Computed values

[GGA-PBEsol] yavapaiite-type BaHfP2O8: calculated E_gap = 5.0 eV
[r²SCAN] tetragonal Th3Al2C2 (space group I4/mmm): main component V_zz of the EFG tensor at Al = -3.28 ×10²¹ V/m², EFG asymmetry (Al) = 0.00, magnitude of e²qQ/h at the Al site = 11.6 MHz, frequency of the uppermost Al NQR line = 3.49 MHz, main component V_zz of the EFG tensor at C = 0.71 ×10²¹ V/m², EFG asymmetry (C) = 0.00
[r²SCAN+rVV10] triclinic C12H14Cl2N2OSZn (space group P-1): valence-band separation E_v1 − E_v2 = 0.01 eV
[r²SCAN] tetragonal HfTe4 (space group P4/mcc): compression modulus = 30 GPa
[r²SCAN] monoclinic In14Sn5S26 (space group Cm): calculated direct gap E_g^dir = 0.91 eV, calculated band-gap energy (incl. SOC) = 0.88 eV
[r²SCAN] monoclinic LiSrC3O3N3 (space group C2/c), calculated at 300 K: κ_lat = 2.0 W/mK, lattice contribution to thermal conductivity in the isotopically pure limit = 2.0 W/mK, lattice contribution to the thermal conductivity with 100 nm grains = 1.7 W/mK, phonon thermal diffusivity D_ph = 0.97 mm²/s, C_V per unit volume = 2.08 MJ/(m³ K), specific-heat-weighted anharmonic phonon linewidth in percent of frequency = 2.5
[r²SCAN+U] orthorhombic Ba4Mn2O7 (space group Cmce): average phonon frequency of the Ba atoms = 109 1/cm, average phonon frequency of the Mn atoms = 283 1/cm, average phonon frequency of the O atoms = 343 1/cm
[r²SCAN+rVV10] rhombohedral Cs2K2HgBi2 (space group R-3m): energy above the convex hull = 12 meV/atom, cohesive energy E_c = 1.82 eV per atom, density = 4.59 g cm⁻³, formation energy E_f calculated with spin–orbit coupling (SOC) = -0.508 eV per atom
[PET-OMat-S (machine-learned potential)] cubic Fe5Co3 (space group Im-3m): V/N = 11 Å³ per atom
[HSEsol] orthorhombic In3Te (space group Imm2): D(E) averaged from about 0.2 eV below to about 0.2 eV above E_F = 0.247 states/eV per atom, average v_F = 10.69 10⁵ m/s
[HSE] double perovskite Sr2AlSbO6: calculated direct gap E_g^dir = 4.13 eV
[r²SCAN] orthorhombic Y2BiNpO8 (space group Cmmm): Np–O nearest-neighbor distance = 2.03 Å, Bi–O nearest-neighbor distance = 2.14 Å, Y–O nearest-neighbor distance = 2.22 Å
[r²SCAN+rVV10] tetragonal lead titanate (100) with a titanium disilicide (010) (Cmcm) overlayer (remark: this method failed a lab check: work of separation): work of separation = 2.00 J/m2
[r²SCAN] tetragonal Rb2RaTa2O7 (space group I4/mmm): electron mass m* in the basal (ab) plane = 0.33 m0
[r²SCAN] tetragonal YMn2Al5 (space group I4/mmm): main component V_zz of the EFG tensor at Y = 2.63 ×10²¹ V/m², EFG asymmetry (Y) = 0.00, main component V_zz of the EFG tensor at Mn = 1.71 ×10²¹ V/m², EFG asymmetry (Mn) = 0.00, magnitude of e²qQ/h at the Mn site = 13.6 MHz, frequency of the uppermost Mn NQR line = 4.09 MHz
[r²SCAN] tetragonal Cu2NiSn (space group P4/mmm), uniaxial [110] strain of -1.5%: lowest ω_opt(Γ) (< 0 if imaginary) = 120.8 1/cm
[GW (G0W0@r²SCAN)] tetragonal MgCdHg2Se4 (space group I-42m), uniaxial [100] strain of -0.8%: calculated smallest direct gap = 1.078 eV
[r²SCAN+rVV10] monoclinic RbLiTiTe3 (space group P2_1/m): magnitude of e²qQ/h at the Li site = 0.024 MHz, frequency of the uppermost Li NQR line = 0.012 MHz, main component V_zz of the EFG tensor at Ti = -1.81 ×10²¹ V/m², EFG asymmetry (Ti) = 0.21, magnitude of e²qQ/h at the Ti site = 10.8 MHz, frequency of the uppermost Ti NQR line = 2.31 MHz
[GGA-PBEsol] monoclinic CoInSi (space group P2_1/m), (010) biaxial strain, ε = +3%: lowest ω_opt(Γ) (< 0 if imaginary) = 100.8 1/cm
[r²SCAN+rVV10] hexagonal Sr(SH)I (space group P6_3mc): energy above the convex hull = 0.0 meV/atom, cohesive energy E_c = 3.63 eV per atom, density = 3.51 g cm⁻³, formation energy E_f calculated with spin–orbit coupling (SOC) = -1.416 eV per atom
[HSE] monoclinic TlNiTc2O8 (space group C2/m): calculated energy gap for one spin direction = 3.96 eV
[HSE] HfB2O5 (space group P21), temperature: 300: maximum directional lattice thermal conductivity κ_lat at T = 300 K (BTE with HSE06 force constants) = 17.39 W/mK, isotopically pure mean κ_L at 300 K (HSE06, BTE) = 14.81 W/mK, four-phonon scattering fraction for heat-carrying phonons at 300 K (BTE, HSE06) = 2.7 %, phonon mean free path at 50% cumulative lattice thermal conductivity at 300 K (BTE, HSE06) = 126.8 nm, a-axis lattice thermal conductivity at 300 K (BTE, HSE06) = 15.84 W/mK, phononic thermal conductivity κ_ph parallel to the crystallographic b axis at 300 K from the BTE at the HSE06 level = 16.73 W/mK
[r²SCAN+rVV10] tetragonal CeScSb (space group I4/mmm): interband ε_2 at 0.5 eV = 32, interband ε_2 at 0.75 eV = 20, interband ε_2 at 1 eV = 15, interband ε_2 at 1.25 eV = 15, interband ε_2 at 1.5 eV = 12, interband ε_2 at 2 eV = 7.6
[r²SCAN] orthorhombic Y3ScP4 (space group Cmmm): Sc–P nearest-neighbor distance = 2.74 Å, Y–P nearest-neighbor distance = 2.80 Å
[r²SCAN] Cd2SnGeP4 (space group I-4): length of lattice vector a = 5.848 Å, cell parameter along the c axis = 11.21 Å
[r²SCAN with HSE06 band edges] YScO2(O2) (space group Cm), Cl on O's site, site 2a at 0.78 0 0.66, in equilibrium with the phases into which the crystal would decompose: defect formation energy with E_F halfway between the VBM and CBM = 3.44 eV
[r²SCAN+rVV10] orthorhombic LaBiSb (space group Cmce): wavelength of the reflectance dip = 520 nm, dip reflectivity R_dip = 41 %
[r²SCAN+rVV10] cubic CdPo (space group F-43m): D(E_F) with spin-orbit interaction = 0.00 per eV per atom
[r²SCAN] CaF2-type CoSi2, (111) biaxial strain, ε = +1%: V/N = 13 Å³ per atom; vs lab value: unstrained CoSi2 (Fm-3m): volume 12.87 Å³/atom (diffraction)
[r²SCAN+rVV10] CaLaY2Sb4 (space group P2/m): V/N = 32 Å³ per atom
[r²SCAN with HSE06 band edges] hexagonal CaZnOS (space group P6_3mc), antisite O on the S sublattice (OS): spectral width of the emission at T = 300 K (h⁺ capture, initial q = -2) = 0.62 eV
[GGA-PBEsol] IrO2 (space group P42/mnm), -1.5% uniaxial strain along [001]: calculated E_gap = 0.0 eV; vs lab value: unstrained IrO2 (rutile, P42/mnm): band gap 0 eV (metallic, no gap)